{"compound": "Cs3LiAg2Te3", "space_group": "Cmcm", "method": "r2SCAN+rVV10", "computed band gap Eg [eV]": 1.68}
{"compound": "KLiCdO2", "space_group": "C2/m", "method": "r2SCAN meta-GGA", "total magnetic moment per atom [μ_B/atom]": 0.00}
{"compound": "Rb2PdS2", "space_group": "Immm", "system": "P-for-S substitution", "method": "the study of a defect (r2SCAN+rVV10, against HSE06's band edges)", "defect formation energy at mid-gap under the most favorable growth conditions [eV]": 1.43}
{"compound": "TlBa3InO5Cl2", "space_group": "I4mm", "method": "r2SCAN meta-GGA", "volume per atom [Å³ per atom]": 19.6}
{"compound": "NaIn2", "space_group": "P63/mmc", "method": "r2SCAN meta-GGA", "ΔHf [eV atom⁻¹]": -0.23}
{"compound": "BaBi2O4", "space_group": "C2/m", "method": "r2SCAN+rVV10", "total magnetic moment per atom [μ_B/atom]": 0.00}
{"compound": "aluminum nitride", "system": "(10-10)-plane biaxial strain: -0.5%", "method": "MEAM (force field)", "volume per atom [Å³ per atom]": 10.4, "lab value": "unstrained AlN (P63mc): volume = 10.43 Å³/atom (diffraction)"}
{"compound": "Nb4TcSi3", "space_group": "I4/mcm", "method": "r2SCAN meta-GGA", "crystal density [g/cm^3]": 7.48, "energy relative to the most stable decomposition products [meV per atom]": 35, "cohesive energy Ec [eV atom⁻¹]": 6.43, "DOS at EF [per eV per atom]": 0.61}
{"compound": "monoclinic dysprosium oxide", "system": "gap: HSE06, wavelength: 589, thickness: 500", "method": "PBE with independent particles and HSE06's gap", "high-frequency dielectric constant ε∞ in the independent-particle approximation": 4.02, "lab value": "Dy2O3 (Ia-3): electronic permittivity = 3.42 (optical region, evaporated thin film)"}
{"compound": "cubic LaNiO3", "method": "r2SCAN meta-GGA", "max. atomic moment [μ_B]": 1.00, "magnetization [T]": 0.21, "magnitude of the spin polarization at the Fermi level [%]": 100}
{"compound": "TaW2Ti", "space_group": "Pmmm", "method": "EAM (force field)", "lowest zone-centre optic mode frequency (negative when imaginary) [cm^-1]": 96.71}
{"compound": "silver", "system": "(001)-plane biaxial strain: -1.5%", "method": "r2SCAN meta-GGA", "DOS within ~0.2 eV of EF [states/eV per atom]": 0.255, "average vF [10⁵ m/s]": 14.78, "direction-averaged Drude plasma frequency [eV]": 9.397, "intraband plasma frequency ωp (E ∥ ab) [eV]": 9.394, "free-carrier plasma energy in the c direction [eV]": 9.403, "direction-averaged ρλ [10⁻¹⁶ Ω m²]": 8.424, "lab value": "unstrained Ag (Fm-3m): plasma energy = 9.2 eV (optical constants), plasma energy = 9.1 eV (Drude, interband term separate), plasma energy = 9.12 eV (Drude model)"}
{"compound": "Gd2Ge2WSiO12", "space_group": "C2", "method": "r2SCAN+U", "crystal density [g/cm^3]": 6.83}
{"compound": "Si: the Si(001) surface with 2 As and 4 H added, structure d6bb8d", "method": "PBEsol", "energy relative to the starting structure [eV]": -1.72}
{"compound": "Na2Hg3PbBi4", "space_group": "P4/mmm", "method": "DFT (PBEsol)", "ΔHf [eV atom⁻¹]": -0.07}
{"compound": "ordered Li2Se0.25S0.75", "space_group": "Pm-3m", "method": "DFT (PBE)", "bulk modulus K [GPa]": 39}